DFT results

As2CoMg2Rh (space group Ibam) was studied in r²SCAN, where its d(log moment)/d(log volume) equals 1.52 and its bulk modulus B equals 100 GPa.

Within r²SCAN, MgPb2SSe2 (space group Cmc21) is found to have a V/N of 27.6 Å3/atom.

Ba5Ru2O9Br2 (space group P63/mmc) (at 600 K) was studied in r²SCAN, where its frequency below which phonons contribute 50% of κL in 100 nm grains equals 42 cm^-1 and its frequency below which phonons contribute 90% of κL in 100 nm grains equals 484 cm^-1.

BiO6RuSr (space group P-31c) was studied in r²SCAN, where its Curie–Weiss temperature equals -310 K.

Within r²SCAN+rVV10, Fr2I6NaTl (space group Fm-3m) is found to have an energy above the hull (EAH) of 43 meV atom⁻¹, a calculated density of 5.39 g cm⁻³ and a formation energy with SOC of -1.105 eV atom⁻¹.

Within HSE06, Sr replacing K in GeKTe3 (space group P-1) (1-in-6 replacement) is found to have a theoretical largest energy gap near the Fermi level of 1.120 eV and a theoretical energy separation between the highest filled and lowest empty states of 0.000 eV.

Within r²SCAN, Co30Er6P19 (space group P-6) is found to have a nearest-neighbour Co–P distance of 2.10 Å and a nearest-neighbour Er–P distance of 2.77 Å.

CuRh (space group Amm2) was studied in PBEsol, where its density of states N(E) averaged over approximately EF ± 0.2 eV equals 1.356 states/eV per atom, its polycrystalline shear modulus in the Voigt-Reuss-Hill approximation equals 72.27 GPa, its isotropic Young's modulus in the Voigt–Reuss–Hill (VRH) scheme equals 195.6 GPa, its free-carrier plasma energy averaged over all directions equals 3.401 eV, its ρ0λ averaged over transport directions equals 10.10 10⁻¹⁶ Ω m² and its VRH Poisson's ratio equals 0.353.

Within r²SCAN, Sc4CuIn3 (space group P4/mmm) is found to have an imaginary part of the interband dielectric function at 3 eV of 13 and an imaginary part of the interband dielectric function at 5 eV of 11.

α-krypton difluoride was studied in r²SCAN+rVV10, where its mean atoms-in-molecules (AIM) charge on Kr equals 0.98 e and its mean atoms-in-molecules (AIM) charge on F equals -0.49 e.

CdVBr4 (space group C2/m) was studied in HSE06, where its theoretical lowest direct bandgap equals 3.21 eV.

Gd3O24Y13 (space group C2) (300 K) was studied in r²SCAN, where its lattice thermal conductivity along the a axis equals 10 W/m-K, its lattice thermal conductivity along the b axis equals 10 W/m-K and its lattice thermal conductivity κl in the c direction equals 10 W/m-K.

Mg2STe3Zn2 (space group Pmm2) was studied in r²SCAN, where its total (electronic + ionic) dielectric constant equals 9.1.

Bi10CoLa13PdTe3 (space group R3) (double counting: fixed, bands: r2scan, kelvin: 600) was studied in r²SCAN+DMFT at 600 K with a fixed double counting, where its smaller of the magnetic-ion shares of the valence and conduction band edge states in DMFT, taken as 0 when no gap exists or a wide band sets it equals 0.00 %.

Within r²SCAN+rVV10, Cl6ErInPb (space group P-31c) is found to have a principal EFG component Vzz at the Cl site of -4.98 ×10²¹ V/m², an EFG asymmetry parameter η at the Cl site of 0.25, a magnitude of the Cl quadrupole coupling constant of 9.83 MHz and a highest Cl NQR frequency of 4.97 MHz.

Within PBEsol, GeSi3 (space group Cmcm) is found to have a polycrystalline shear modulus in the Voigt-Reuss-Hill approximation of 59.38 GPa, an isotropic Young's modulus in the Voigt–Reuss–Hill (VRH) scheme of 145.2 GPa, a VRH Poisson's ratio of 0.223, a hardness (Vickers, empirical estimate) of 8.966 GPa and an aggregate compressional wave velocity VP of 7.267 km s⁻¹.

Within r²SCAN, Al2Ca3N4 (space group P212121) is found to have a V/N of 13.6 Å3/atom. Measurements on it find a volume of 13.71 Å³/atom (293 K, diffraction).

cuprostibite (dicopper antimonide) was studied in PBE0, where its formation enthalpy equals -0.05 eV atom⁻¹. Experimentally, it has a formation enthalpy of -12.6 kJ/mol (298 K).

BaCa3Se4 (space group P4/mmm) was studied in r²SCAN+rVV10, where its first moment of the normalized barium partial phonon density of states equals 109 cm^-1, its first moment of the normalized calcium partial phonon density of states equals 154 cm^-1 and its first moment of the normalized selenium partial phonon density of states equals 119 cm^-1.

Rh6TaTi (space group P4/mmm) was studied in r²SCAN, where its V/N equals 14.2 Å3/atom.

Within PBEsol, rutile-type iridium oxide is found to have a calculated density of 11.81 g cm⁻³, a formation energy with respect to competing phases of -191 meV atom⁻¹ and an electronic DOS g(EF) of 0.46 per eV per atom. Experiment gives IrO2 (P42/mnm) a density of 11.7 g/cm³.

TiV4Cr (space group P4/mmm) was studied in r²SCAN, where its mean atoms-in-molecules (AIM) charge on Ti equals 0.75 e, its mean atoms-in-molecules (AIM) charge on V equals -0.05 e and its mean atoms-in-molecules (AIM) charge on Cr equals -0.54 e.

Within r²SCAN+rVV10, RbSSiTe2Tl (space group C2/m) is found to have a number of 5s electrons per tellurium atom in filled states of 1.8, a centroid of the occupied Te 5s PDOS (E_VBM = 0) of -10.23 eV, a number of 5p electrons per tellurium atom in filled states of 4.5, a centroid of the occupied Te 5p PDOS (E_VBM = 0) of -1.53 eV, a number of 3p electrons per sulfur atom in filled states of 4.6 and a centroid of the occupied S 3p PDOS (E_VBM = 0) of -3.53 eV.

B6NbTi4 (space group Cmmm) was studied in r²SCAN, where its resistivity–mean free path product along the worst axis equals 24.6 ×10⁻¹⁶ Ω m².

Within HSE12s+SOC, BrI2 (space group C2) (uniaxial strain ε = +1% along [010]) is found to have a theoretical energy gap of 1.89 eV.

Ag4Ga4Mg5 (space group I4/m) was studied in r²SCAN, where its bandwidth of hyperbolic dispersion equals 0.00 eV and its mean imaginary part of the interband dielectric function from 800 to 2500 nm equals 71.

Within HSE06, H2O14PdS4 (space group P21/c) is found to have a theoretical energy gap of 3.43 eV.

Cs2F6Pb (space group P-3m1) was studied in PBEsol, where its total (electronic + ionic) dielectric constant equals 8.3.

Within r²SCAN, AgAlSr (space group Ima2) is found to have a calculated density of 4.87 g cm⁻³, a formation energy with respect to competing phases of 27 meV atom⁻¹, a cohesion energy of 3.02 eV atom⁻¹ and an electronic DOS g(EF) of 0.44 per eV per atom.

Within r²SCAN + SOC, B6Co12Y (space group R-3m) is found to have a spin contribution to the magnetization of 0.61 T. As measured, B6Co12Y (R-3m) has a saturation moment per atom of 0.342 μB (SrNi12B6 type, 4.2 K).

Within r²SCAN, AgSb (space group C2/m) is found to have a density of states at the Fermi energy of 0.28 per eV per atom.

Cd2O6PbU (space group R-3) was studied in r²SCAN shifted to the HSE06 gap, where its long-wavelength refractive index equals 2.19, its optical dielectric constant equals 4.79, its RI at 589 nm equals 2.27, its long-wavelength refractive-index anisotropy equals 0.007, its birefringence (λ = 589 nm) equals 0.013 and its Abbe no. equals 18.